## MoRh in P4/mmm
DFT (PBEsol) results
lowest optical phonon at the zone centre (negative if imaginary): 154.0 cm⁻¹
mean linear thermal expansion coefficient at 300 K: 7.121 10⁻⁶/K
thermal expansion coefficient across the c axis at 300 K: 6.213 10⁻⁶/K
thermal expansion coefficient along the c axis at 300 K: 8.936 10⁻⁶/K
mean Grüneisen parameter at 300 K: 2.293
heat capacity at constant pressure at 300 K: 48.50 J/(mol K)

## Ta3Ru in Fm-3m
r2SCAN meta-GGA results
lowest optical phonon at the zone centre (negative if imaginary): 159.9 cm⁻¹
mean linear thermal expansion coefficient at 300 K: 6.039 10⁻⁶/K
mean Grüneisen parameter at 300 K: 1.792
heat capacity at constant pressure at 300 K: 97.80 J/(mol K)
entropy at 298.15 K: 138.64 J/(mol K)

## Hf3 In1 in Pm-3n, #223
PET-OMAD-S (machine-learned potential) results
lowest optical phonon at the zone centre (negative if imaginary): 67.37 cm⁻¹
mean linear thermal expansion coefficient at 300 K: 11.24 10⁻⁶/K
mean Grüneisen parameter at 300 K: 1.838
heat capacity at constant pressure at 300 K: 99.44 J/(mol K)
entropy at 298.15 K: 178.84 J/(mol K)

## pyrite-type SiAs2 in Pa-3
DFT (PBEsol) results
lowest optical phonon at the zone centre (negative if imaginary): 100.7 cm⁻¹
mean linear thermal expansion coefficient at 300 K: 10.80 10⁻⁶/K
mean Grüneisen parameter at 300 K: 1.403
heat capacity at constant pressure at 300 K: 69.90 J/(mol K)
entropy at 298.15 K: 87.69 J/(mol K)

## ordered Mg0.75Hg0.25Te in P-43m, #215
DFT (PBEsol) results
lowest optical phonon at the zone centre (negative if imaginary): 30.73 cm⁻¹
mean linear thermal expansion coefficient at 300 K: 3.701 10⁻⁶/K
mean Grüneisen parameter at 300 K: 0.357
heat capacity at constant pressure at 300 K: 47.52 J/(mol K)
entropy at 298.15 K: 85.02 J/(mol K)

## Mg1 P2 in Pna2_1, #33
PET-OMAD-S (machine-learned potential) results
lowest optical phonon at the zone centre (negative if imaginary): 67.22 cm⁻¹
mean linear thermal expansion coefficient at 300 K: 2.303 10⁻⁶/K
mean Grüneisen parameter at 300 K: 0.241
heat capacity at constant pressure at 300 K: 64.32 J/(mol K)
entropy at 298.15 K: 74.94 J/(mol K)

## Al2 As1 In1 P2 in Cm, #8
DFT (PBEsol) results
lowest optical phonon at the zone centre (negative if imaginary): 77.29 cm⁻¹
mean electronic relative permittivity: 9.603
mean linear thermal expansion coefficient at 300 K: 3.287 10⁻⁶/K
mean Grüneisen parameter at 300 K: 0.468
heat capacity at constant pressure at 300 K: 130.80 J/(mol K)
entropy at 298.15 K: 164.40 J/(mol K)

## cristobalite-type BPO4, under an applied pressure of 12 GPa
PET-OMAD-S (machine-learned potential) results
lowest optical phonon at the zone centre (negative if imaginary): 278.1 cm⁻¹
mean linear thermal expansion coefficient at 300 K: 6.033 10⁻⁶/K
mean Grüneisen parameter at 300 K: 0.761
heat capacity at constant pressure at 300 K: 76.32 J/(mol K)
entropy at 298.15 K: 57.594 J/(mol K)
experiment: BPO4 (I-4) at ambient pressure: linear thermal expansion coefficient 9 10⁻⁶/K (298 to 1273 K)

## Ni1 Rh1 Si4 in R-3m, #166
r2SCAN meta-GGA results
lowest optical phonon at the zone centre (negative if imaginary): 86.76 cm⁻¹
mean linear thermal expansion coefficient at 300 K: 8.412 10⁻⁶/K
mean Grüneisen parameter at 300 K: 1.676
heat capacity at constant pressure at 300 K: 131.88 J/(mol K)
entropy at 298.15 K: 142.14 J/(mol K)

## MgZrP2 in R-3m
PET-OMAD-S (machine-learned potential) results
lowest optical phonon at the zone centre (negative if imaginary): 142.0 cm⁻¹
mean linear thermal expansion coefficient at 300 K: 11.83 10⁻⁶/K
mean Grüneisen parameter at 300 K: 1.504
heat capacity at constant pressure at 300 K: 92.12 J/(mol K)
entropy at 298.15 K: 111.72 J/(mol K)

## Ag1 Mo3 in Cmmm, #65
DFT (PBEsol) results
lowest optical phonon at the zone centre (negative if imaginary): 27.12 cm⁻¹
mean linear thermal expansion coefficient at 300 K: 7.947 10⁻⁶/K
mean Grüneisen parameter at 300 K: 2.078
heat capacity at constant pressure at 300 K: 97.60 J/(mol K)
entropy at 298.15 K: 134.52 J/(mol K)

## ZrS2 in Fd-3m
PET-OMAD-S (machine-learned potential) results
lowest optical phonon at the zone centre (negative if imaginary): 57.29 cm⁻¹
mean linear thermal expansion coefficient at 300 K: 7.783 10⁻⁶/K
mean Grüneisen parameter at 300 K: 0.582
heat capacity at constant pressure at 300 K: 68.19 J/(mol K)
entropy at 298.15 K: 86.85 J/(mol K)
experiment: ZrS2 (P-3m1): linear thermal expansion coefficient 11.7 10⁻⁶/K (300 to 1273 K), heat capacity 68.8 J/(mol K) (298 K), standard entropy 18.7 cal/(mol K) (298 K)

## SnPtSe4 in Imma
r2SCAN meta-GGA results
lowest optical phonon at the zone centre (negative if imaginary): 60.00 cm⁻¹
mean linear thermal expansion coefficient at 300 K: 6.928 10⁻⁶/K
mean Grüneisen parameter at 300 K: 0.550
heat capacity at constant pressure at 300 K: 142.86 J/(mol K)
entropy at 298.15 K: 214.26 J/(mol K)

## zircon-type CaCrO4, under an applied pressure of 2.5 GPa
PET-OMAD-S (machine-learned potential) results
lowest optical phonon at the zone centre (negative if imaginary): 19.60 cm⁻¹
mean linear thermal expansion coefficient at 300 K: 4.957 10⁻⁶/K
mean Grüneisen parameter at 300 K: 0.566
heat capacity at constant pressure at 300 K: 110.10 J/(mol K)
entropy at 298.15 K: 119.70 J/(mol K)
experiment: CaCrO4 (I41/amd) at ambient pressure: linear thermal expansion coefficient 20.6 10⁻⁶/K (powder, along c, 298 to 848 K, variable-temperature X-ray diffraction), standard entropy 134 J/(mol K) (single crystal, 298 K)

## Mo3Al5 in Cmmm
r2SCAN meta-GGA results
lowest optical phonon at the zone centre (negative if imaginary): 121.6 cm⁻¹
mean linear thermal expansion coefficient at 300 K: 8.463 10⁻⁶/K
mean Grüneisen parameter at 300 K: 1.725
heat capacity at constant pressure at 300 K: 181.60 J/(mol K)
entropy at 298.15 K: 196.80 J/(mol K)

## Al3 Co1 in Cmcm, #63
r2SCAN meta-GGA results
lowest optical phonon at the zone centre (negative if imaginary): 163.5 cm⁻¹
mean linear thermal expansion coefficient at 300 K: 12.33 10⁻⁶/K
mean Grüneisen parameter at 300 K: 1.824
heat capacity at constant pressure at 300 K: 90.44 J/(mol K)
entropy at 298.15 K: 95.68 J/(mol K)

## Al2 Ir1 Rh1 in Fm-3m, #225
r2SCAN meta-GGA results
lowest optical phonon at the zone centre (negative if imaginary): 188.8 cm⁻¹
mean linear thermal expansion coefficient at 300 K: 7.914 10⁻⁶/K
mean Grüneisen parameter at 300 K: 1.995
heat capacity at constant pressure at 300 K: 90.72 J/(mol K)
entropy at 298.15 K: 103.92 J/(mol K)

## 2H-CuGaO2 in P63/mmc
DFT (PBEsol) results
lowest optical phonon at the zone centre (negative if imaginary): 54.30 cm⁻¹
mean linear thermal expansion coefficient at 300 K: 6.741 10⁻⁶/K
thermal expansion coefficient across the c axis at 300 K: 9.207 10⁻⁶/K
thermal expansion coefficient along the c axis at 300 K: 1.810 10⁻⁶/K
mean Grüneisen parameter at 300 K: 1.082
heat capacity at constant pressure at 300 K: 78.20 J/(mol K)

## C1 Si7 in I-42m, #121
r2SCAN meta-GGA results
lowest optical phonon at the zone centre (negative if imaginary): 184.1 cm⁻¹
mean linear thermal expansion coefficient at 300 K: 2.690 10⁻⁶/K
mean Grüneisen parameter at 300 K: 0.525
heat capacity at constant pressure at 300 K: 148.72 J/(mol K)
entropy at 298.15 K: 130.40 J/(mol K)

## ordered AlAs0.5Sb0.5 in R3m, #160
PET-OMAD-S (machine-learned potential) results
lowest optical phonon at the zone centre (negative if imaginary): 58.94 cm⁻¹
mean linear thermal expansion coefficient at 300 K: 3.758 10⁻⁶/K
thermal expansion coefficient across the c axis at 300 K: 4.222 10⁻⁶/K
thermal expansion coefficient along the c axis at 300 K: 2.831 10⁻⁶/K
mean Grüneisen parameter at 300 K: 0.443
heat capacity at constant pressure at 300 K: 45.12 J/(mol K)

## B2 Ga1 N1 Sb2 in P3m1, #156
PET-OMAD-S (machine-learned potential) results
lowest optical phonon at the zone centre (negative if imaginary): 61.07 cm⁻¹
mean linear thermal expansion coefficient at 300 K: 6.779 10⁻⁶/K
thermal expansion coefficient across the c axis at 300 K: 10.87 10⁻⁶/K
thermal expansion coefficient along the c axis at 300 K: -1.397 10⁻⁶/K
mean Grüneisen parameter at 300 K: 1.032
heat capacity at constant pressure at 300 K: 115.20 J/(mol K)

## Ag3 Pt1 in P4/mmm, #123
DFT (PBEsol) results
lowest optical phonon at the zone centre (negative if imaginary): 75.82 cm⁻¹
mean linear thermal expansion coefficient at 300 K: 13.75 10⁻⁶/K
mean Grüneisen parameter at 300 K: 2.456
heat capacity at constant pressure at 300 K: 100.84 J/(mol K)
entropy at 298.15 K: 162.24 J/(mol K)

## Ni1 Si4 Ta1 in R-3m, #166
DFT (PBEsol) results
lowest optical phonon at the zone centre (negative if imaginary): 115.3 cm⁻¹
mean linear thermal expansion coefficient at 300 K: 9.979 10⁻⁶/K
thermal expansion coefficient across the c axis at 300 K: 12.01 10⁻⁶/K
thermal expansion coefficient along the c axis at 300 K: 5.923 10⁻⁶/K
mean Grüneisen parameter at 300 K: 1.955
heat capacity at constant pressure at 300 K: 132.48 J/(mol K)

## Al1 N1 in P4_2/mnm, #136
DFT (PBEsol) results
lowest optical phonon at the zone centre (negative if imaginary): 142.6 cm⁻¹
mean linear thermal expansion coefficient at 300 K: 2.867 10⁻⁶/K
mean Grüneisen parameter at 300 K: 0.691
heat capacity at constant pressure at 300 K: 30.72 J/(mol K)
entropy at 298.15 K: 21.16 J/(mol K)
experiment: Al1 N1 (P63mc): heat capacity 30.4 J/(mol K) (ceramic, 298 K, hot-pressed), standard entropy 20.2 J/(mol K) (298.15 K, evaluated compilation); Al1 N1 (hexagonal, P63mc): linear thermal expansion coefficient 4.6 10⁻⁶/K